Computed values

Crystal  Symmetry  Functional  Result  expt.
R-3 MgPdF6(01-12) on R-3c LaAlO3(10-11), fit 2  -  r2SCAN+rVV10 with HSE06 band edges  VBM of MgPdF6 relative to LaAlO3 -1.65 eV; CBM of MgPdF6 relative to LaAlO3 -2.66 eV  -
BaGe2P2  P42mc  r2SCAN with HSE06 band edges  p-type pinning level above the valence band edge -0.09 eV; n-type pinning energy below the conduction band minimum -0.06 eV  -
KNa2YBr6  R3, No. 146  HSE06  theoretical bandgap energy 5.79 eV  -
C3H5N7O5  P21, No. 4  r2SCAN+rVV10  carbon 2p occupation number per atom 2.2; occupied C 2p band centre relative to the VBM -5.51 eV; hydrogen 1s occupation number per atom 0.6; occupied H 1s band centre relative to the VBM -7.46 eV; oxygen 2p occupation number per atom 4.5; occupied O 2p band centre relative to the VBM -2.72 eV  -
Ba2Sr2Pd2Au  R3m  MS-PBEl  density of states within about 0.4 eV of the Fermi energy 0.614 states/eV per atom  -
Ti2NbV2B6  Cmmm, No. 65  r2SCAN  PDOS(EF) of titanium 3d orbitals per eV per atom of Ti 0.42; PDOS(EF) of niobium 4d orbitals per eV per atom of Nb 0.24; PDOS(EF) of vanadium 3d orbitals per eV per atom of V 0.65; PDOS(EF) of boron 2p orbitals per eV per atom of B 0.039  -
Sb2TeSe2(0001) [R3m] deposited on SrO(100) [Fm-3m]  -  r2SCAN+rVV10  ideal work of separation 0.34 J/m2; closest atomic contact across the interface 3.50 Å; interface dipole 0.48 eV  -
CoGeO3  C2/c  HSE06  maximum absolute site-projected moment within Co spheres 2.63 μB  ordered moment 2.86 μB (single crystal, for Co, 3 K, single-crystal neutron diffraction)